compound, symmetry, case, functional, result, experiment
ZnSiN2 (zinc silicon nitride), #166, -, PBEsol, "lowest optical-branch frequency at the BZ center (negative for an imaginary mode) 96.42 cm^-1; relative permittivity εr (electronic contribution, averaged over directions) 6.742; long-wavelength index of refraction (isotropic average) 2.597; refractive index difference ne − no 0.157", "ZnSiN2 (Pna21): refractive index 2.205 (film, at 676.4 nm, along c, TE max guided mode, assumed to be n_z)"
MgIn2S4 (magnesium indium sulfide), #82, -, PBE, volume 26.3 Å³ per atom, MgIn2S4 (Fd-3m): volume 21.80 Å³/atom (diffraction)
Ta2N3, #164, -, r²SCAN+rVV10, enthalpy of formation -1.03 eV per atom, -
Ti2NiB2, #65, -, r2SCAN, density 5.59 g/cm^3; decomposition energy ΔEd (compound minus competing phases) 25 meV atom⁻¹; cohesive energy Ec 6.09 eV per atom; DOS at EF 0.55 per eV per atom, -
cubic lanthanum aluminate, -, -, SevenNet-l3i5 (machine-learned potential), volume 11.1 Å³ per atom, volume 11.11 Å³/atom (diffraction)
Cs2K2BeP2, #166, -, r²SCAN+rVV10, density 2.74 g/cm^3; decomposition energy ΔEd (compound minus competing phases) 11 meV atom⁻¹; cohesive energy Ec 2.57 eV per atom, -
C15 ZrMo2, Fd-3m, -, PET-OMAD-S (machine-learned potential), volume 17.8 Å³ per atom, volume 18.36 Å³/atom (diffraction)
NaNiHF2, #123, -, r²SCAN+rVV10, net spin moment 0.00 μB/atom, -
ordered AlP0.5As0.5, #160, +1.2% biaxial strain in the (0001) plane, PET-MAD-S 1.6 (machine-learned potential), lowest optical-branch frequency at the BZ center (negative for an imaginary mode) 90.43 cm^-1, -
K3La(AsO4)2, #4, -, diffusion Monte Carlo on cohesion (with LDA's fixed nodes), DMC cohesive energy 4.85 eV per atom, -
YIrAl, #74, -, r2SCAN, density of states within about 0.4 eV of the Fermi energy 0.574 states/eV per atom, -
Bi2InS4Cl, C2/m, -, r²SCAN+rVV10, enthalpy of formation -0.70 eV per atom, -